First-principles data

cubic CoBe₅ (No. 216) by r2SCAN meta-GGA => calculated band gap 0.00 eV
monoclinic LiSr₆La₂V₃O₁₆ (No. 8) by r2SCAN+U => calculated band gap 0.64 eV
triclinic Sc₁₁Nb₃O₂₄ (No. 1) by GW (G₀W₀@r2SCAN) => calculated band gap 5.18 eV
rhombohedral NaScPb₂O₆ (No. 146), biaxially strained by +1% in the (101̄0) plane, cell otherwise fixed by HSE12s => calculated band gap 1.97 eV
cubic NbRhGe (No. 216) by r2SCAN meta-GGA => calculated band gap 0.89 eV
trigonal Y₂O₂Se (No. 164) by DD-RSH-CAM => calculated band gap 3.76 eV
ZrVBr6 (P-31m) by DFT-LDA (remark: doubtful: the gap is so narrow that the bands may be crossed or inverted) => calculated band gap 0.14 eV
orthorhombic NbNi₂Ir (No. 63) by r2SCAN meta-GGA => calculated band gap 0.00 eV
monoclinic Cu₂ZnSiSe₂S₂ (No. 5) by r2SCAN+rVV10 => calculated band gap 1.62 eV
rhombohedral La₈Ir₃PtTe₄ (No. 166) by r2SCAN+rVV10 => calculated band gap 0.00 eV
La2SnTe (R-3m) by r2SCAN+rVV10 => calculated band gap 0.00 eV
cubic VAu₇ (No. 225) by HSE06 hybrid DFT => calculated band gap 0.00 eV
wolframite-type GaNbO₄ by GW (G₀W₀@r2SCAN) => calculated band gap 4.92 eV
orthorhombic Ca₂Pt₃Ge₄ (No. 64) by r2SCAN meta-GGA => calculated band gap 0.00 eV
orthorhombic LaGa₂Al₄ (No. 65) by DFT (PBEsol) => calculated band gap 0.00 eV
monoclinic Ag₂CdSiTeS₃ (No. 8) by HSE06 hybrid DFT => calculated band gap 1.50 eV
anticotunnite Mg₂Ge by HSE06 hybrid DFT => calculated band gap 0.00 eV; vs experiment: Mg2Ge (Fm-3m): band gap = 0.57 eV (optical indirect gap)
tetragonal AgLaPt (No. 129) by HSE06 hybrid DFT => calculated band gap 0.00 eV
chalcopyrite CuAlSe₂, biaxially strained by +2% in the (100) plane, cell otherwise fixed by optB86b-vdW => calculated band gap 0.84 eV; vs experiment: unstrained CuAlSe2 (chalcopyrite, I-42d): band gap = 2.67 eV
trigonal (SF₃)(BF₄) (No. 144) by HSE06+D3 => calculated band gap 7.89 eV
LuAgP2S6 (P-31c) by r2SCAN+rVV10 => calculated band gap 2.55 eV
monoclinic Pm₂TbHoN₄ (No. 10) by HSE06 hybrid DFT (remark: 4f levels left out) => calculated band gap 0.68 eV
rhombohedral In₅Ga₂N₇ (No. 160) by SG4 => calculated band gap 0.00 eV
monoclinic NaAlSe₂S (No. 8) by r2SCAN meta-GGA => calculated band gap 0.45 eV
monoclinic SnTiSi₂O₇ (No. 5) by HSE06 hybrid DFT => calculated band gap 2.62 eV
CsCl-type CsH (110) surface (No. 221), 10.5 Å thick by DFT (PBEsol) (remark: doubtful: the cell, or its vacuum, may be too small for this result) => calculated band gap 2.11 eV; vs experiment: CsH (Fm-3m): band gap = 4.4 eV (at zero pressure)
cubic Dy₂O₃ (No. 206) by PBE0 (remark: 4f levels left out) => calculated band gap 6.20 eV; vs experiment: band gap = 4.9 eV
monoclinic Tl₂Rh₂USe₆ (No. 12) by HSE06 hybrid DFT => calculated band gap 1.02 eV
Hf3Rh2CuGaAl2 (Amm2) by HISS => calculated band gap 0.00 eV
CsCl-type PdCu by SCAN => calculated band gap 0.00 eV; vs experiment: band gap = 0 eV (metallic, no gap)
B2 ZnMn (Pm-3m) by SCAN+rVV10 => calculated band gap 0.00 eV
rhombohedral Hf₃Ge₃N₈ (No. 166), +3% (112̄0) biaxial strain by HSE06 hybrid DFT => calculated band gap 2.24 eV